DFT results

| crystal | symmetry | system | functional | remark | result | experiment |
|---|---|---|---|---|---|---|
| SrCaGaSn | Amm2 | - | r2SCAN | - | 4d-projected local density of states at the Fermi level per eV per strontium atom 0.28; 3d-projected local density of states at the Fermi level per eV per calcium atom 0.21; 4s-projected local density of states at the Fermi level per eV per gallium atom 0.010; 4p-projected local density of states at the Fermi level per eV per gallium atom 0.43; 5s-projected local density of states at the Fermi level per eV per tin atom 0.002; 5p-projected local density of states at the Fermi level per eV per tin atom 0.16 | - |
| Na$_2$BaH$_4$ | Cmcm, No. 63 | - | r²SCAN+rVV10 | - | conduction-band density-of-states effective mass 1.3 m0; N$_c$ at 300 K 3.6e+19 cm^-3; energy distance from the lowest conduction band to the next 0.00 eV; effective hole mass 2.1 m0; effective hole mass for density of states calculations 4.5 m0; hole effective density of states (Nv) at 300 K 2.4e+20 cm^-3 | - |
| CeNF | P4/nmm, No. 129 | - | r2SCAN | - | isochoric specific heat capacity (298 K) 0.365 J/g·K | - |
| Cd$_2$SnS$_4$ | I$\bar{4}$, No. 82 | - | r²SCAN+rVV10 | - | centre of gravity of the occupied S 3p states with respect to the top of the valence band -1.96 eV | - |
| Na$_3$LaMn$_3$O$_3$(AsO$_4$)$_3$ | P6$_3$/m, No. 176 | - | r²SCAN+U | - | electron band mass 3.40 m0 | - |
| tetragonal copper aluminum diselenide (110) with a cubic zinc selenide (110) overlayer | - | - | r²SCAN+rVV10 with dielectric-dependent hybrid r²SCAN band edges | - | valence band offset of ZnSe with respect to CuAlSe$_2$ -0.69 eV | - |
| Rb$_2$Al$_2$AsP | P2/m, No. 10 | superlattice with 1/1 periodicity | PET-OMat-S+D3(BJ) (machine-learned potential) | - | ΔH$_f$ -0.44 eV per atom | - |
| InAlW2O8 | P-3m1 | - | r²SCAN+U | - | electron mass m* in the basal (ab) plane 2.6 m0; electron m* (∥ c) 6.0 m0 | - |
| Hf$_3$AuCu$_2$ | P4/mmm, No. 123 | - | SevenNet-l3i5 (machine-learned potential) | - | C$_{44}$ 43.47 GPa; Poisson's ratio (Hill) 0.409; longitudinal sound velocity v$_l$ (polycrystalline) 3.640 km s⁻¹; S-wave velocity of the polycrystalline material 1.425 km s⁻¹; elastic Debye temperature θ$_D$ 183.4 K | - |
| CrIr$_3$ | Pm$\bar{3}$m, No. 221 | 300 K | r2SCAN | metallic, and in good metals electrons carry most of the heat; the lattice part leaves out scattering by electrons, so may be too high | electronic contribution to the thermal conductivity (WF law, PBEsol, 300 K) 87 W m-1 K-1; κ$_{lat}$ 13 W m-1 K-1; lattice thermal conductivity κ$_l$ in the absence of isotopic disorder 13 W m-1 K-1; phonon thermal conductivity for a grain size of 100 nm 9.4 W m-1 K-1; phonon thermal diffusivity 4.6 mm²/s; isochoric heat capacity per unit volume 2.85 MJ/(m³ K); heat-capacity-weighted anharmonic linewidth-to-frequency ratio in percent 0.68 | - |
| Zr$_2$Fe$_8$SiGe$_3$ | Amm2, No. 38 | ↑↓↑↓ spin stacking of (100) planes | PBEsol | - | D(E) averaged from about 0.4 eV below to about 0.4 eV above E$_F$ 0.989 states/eV per atom; spin polarization ratio near the Fermi energy 1.55 %; maximum local spin moment 1.241 μB; energy relative to the ferromagnetically initialized state 11.05 meV per Fe atom | - |
| TiNi$_4$Ga | C2/m, No. 12 | - | PBEsol | - | cell volume per atom 11.6 A^3/atom | - |
| CaNi$_2$(P$_2$O$_7$)$_2$ | P1, No. 1 | - | r²SCAN+U | - | conduction-band effective mass at 5° from [1$\bar{1}$1] 12 m0 | - |
| cubic SnTe | - | - | r2SCAN | - | calculated density 6.33 g cm⁻³; decomposition energy (negative if stable) -31 meV atom⁻¹; atomisation energy per atom 3.03 eV per atom | density = 6.445 g/cm³ (single crystal, 300 K), cohesive energy = 568 kJ/mol (heats of formation) |
| scheelite LuNbO$_4$ | - | H interstitial defect | HSE06 | further charges may be stable | transition level ε(+/−) measured from the VBM 4.15 eV; transition level ε(+/−) measured down from the CBM 1.20 eV | - |
| V14WMo | Cmmm | - | r2SCAN | metallic, and in good metals electrons carry most of the heat | B/G ratio 3.06; P-wave velocity V$_P$ 5.60 km s⁻¹; shear wave velocity 2.67 km s⁻¹; Debye sound velocity v$_D$ 3.00 km s⁻¹; T$_{Debye}$ 374 K; minimum lattice thermal conductivity 1.1 W m-1 K-1 | - |
| InHfIrO$_6$ | P4$_2$nm, No. 102 | - | r2SCAN | - | conduction-band density-of-states effective mass 12 m0; N$_c$ at 300 K 1.1e+21 cm^-3; CB1–CB2 separation within the CBM spin channel 0.00 eV; effective hole mass 3.9 m0; effective hole mass for density of states calculations 9.2 m0; hole effective density of states (Nv) at 300 K 7e+20 cm^-3 | - |
| Ti4V4C3N | I4mm | - | PBEsol | - | lowest optical-branch frequency at the BZ center (negative for an imaginary mode) 144.6 cm^-1 | - |
| RbYAuTe$_3$ | Cmcm, No. 63 | - | r²SCAN+rVV10 | - | ρλ along the worst axis 806 ×10⁻¹⁶ Ω m² | - |
| NiAs$_2$ | C2/c, No. 15 | - | LDA | - | cell volume per atom 16.7 A^3/atom | NiAs2 (Pnnm): volume = 16.29 Å³/atom (diffraction) |
| tetragonal copper indium diselenide (101) with an orthorhombic cobalt sulfarsenide (120) overlayer | - | - | r²SCAN+rVV10 with HSE06 band edges | - | valence band offset of CoAsS with respect to CuInSe$_2$ -0.195 eV; conduction band offset of CoAsS with respect to CuInSe$_2$ 0.848 eV | - |
| LaPd$_2$Al$_4$Si | P4/nmm, No. 129 | Ga dopant on a Si site, sublattice concentration 1/4 | PBEsol | - | substitution energy E$_{sub}$ 0.40 eV | - |
| Sr$_2$ZnAl$_3$ | Cm, No. 8 | - | r2SCAN | - | average partial charge on strontium by Bader partitioning 1.28 e; average partial charge on zinc by Bader partitioning -0.97 e; average partial charge on aluminum by Bader partitioning -0.53 e | - |
| Ba$_2$BiTeO$_6$ | Fm$\bar{3}$m, No. 225 | - | r2SCAN | - | shear modulus 57.8 GPa; Young's modulus 150 GPa; ν 0.30; calculated density 7.19 g cm⁻³; bulk modulus 125 GPa; universal elastic anisotropy (A$_U$) 0.60 | - |